Compound  Space group  System  Method  Result  lab value
Al$_2$SrO$_4$  C2  -0.75% (010) biaxial strain  LDA  calculated minimum direct band gap 4.272 eV  unstrained Al2SrO4 (P21): band gap 6.5 eV
tetragonal Ta  P4$_2$/mnm  neutral $\mathrm{V_{Ta}}$ center, Ta-rich chemical potentials, position 8i, (x, y, z) = (0.07, 0.74, 0)  r²SCAN  energy of formation with atoms fixed at their unrelaxed positions 3.85 eV; Δμ$_{tot}$ 0.0 μ_B  -
Be$_4$Zn$_7$Si$_5$B$_2$O$_{24}$  P1  -  HSE06  net magnetization 0.00 μB/atom  -
(10$\bar{1}$1) NiAs-type BiRh surface  -  outermost layer half a layer of Rh, subsurface Bi  r²SCAN  electron work function 4.18 eV  -
ordered Hf$_{0.5}$Zr$_{0.5}$O$_2$  Pc  ($\mathrm{Mg_{Hf}}$–$\mathrm{Y_{Zr}}$) defect complex, ordered alloy phase  r²SCAN  metastable (1-/2-) charge transition level above the VBM 0.42 eV; metastable (2-/3-) charge transition level above the VBM 0.63 eV  -
Co$_3$Ti$_2$Ge  P6$_3$/mmc  -  r²SCAN  NN Co–Co separation 2.32 Å; shortest Co–Ge distance 2.36 Å; shortest Ti–Co distance 2.68 Å  -
Bi$_7$Ge$_6$SbO$_{24}$  R3  -  derived from HSE06, and from the study of self-trapping (r2SCAN, with the carrier's self-interaction removed), with any spin-orbit correction  calculated band gap (including any spin-orbit correction) minus the self-trapped hole level depth 2.54 eV  -
In$_4$PtPd$_2$Ba  R$\bar{3}$m  -  r²SCAN  calculated fundamental gap including spin–orbit effects 0.00 eV  -